First-principles data

C6H6BNO4 (P2_1/c, #14)
functional: r²SCAN+rVV10
volume: 9.6 Å³/atom
expt.: volume = 10.21 Å³/atom (150 K, diffraction)

CeMn2Si2 (I4/mmm, #139)
functional: r2SCAN
magnetisation: 0.14 T
spin polarisation at Fermi level: 21 %

La2Ni4SnGe3 (P-4m2, #115)
functional: r2SCAN
absorption of a small sphere in water (400 to 700 nm): 19 μm²/μm³
absorption of a small sphere in water (700 to 1350 nm): 7.9 μm²/μm³

BeHg2Zn2Te5 (R3m)
functional: PET-OMat-S (machine-learned potential)
lowest optical phonon at the zone centre (negative if imaginary): 19.80 cm⁻¹
mean lattice thermal conductivity at 300 K: 1.289 W/(m K)
lattice thermal conductivity across the c axis at 300 K: 1.505 W/(m K)
lattice thermal conductivity along the c axis at 300 K: 0.857 W/(m K)
mean lattice thermal conductivity at 300 K with a single isotope of each element: 1.301 W/(m K)

AlN, Y–vacancy defect pair (Y_Al–V_N)
functional: r2SCAN
remark: at or just beyond a band edge in HSE06
transition level above valence band (-2/-3): 5.31 eV

Sr2TaN3 (C2/c, #15), S on the N site, 8f position, fractional coordinates 0.17, 0.34, 0.37, synthesis conditions most favouring the defect
functional: r²SCAN with HSE06 band edges
formation energy with Fermi level at valence band top (charge 0): 2.16 eV
formation energy with Fermi level at valence band top (charge -1): 5.11 eV
formation energy with Fermi level at valence band top (charge -2): 8.42 eV

YNi2Cu4 (I4/mmm, #139)
functional: r2SCAN
unscreened plasma energy of free electrons: 4.13 eV
least unscreened plasma energy over polarisations: 3.12 eV
lowest plasmon: 10.97 eV
plasmonic quality −ε1/ε2 at 633 nm: 0.30
sunlight absorbed by an opaque piece: 36 %
daylight through a 10 nm film: 27 %

HfSiO4, F migration by the interstitial mechanism, zircon-type, charge -1
functional: r2SCAN
remark: this method missed its lab check
migration barrier (along [0 0 1]): 0.07 eV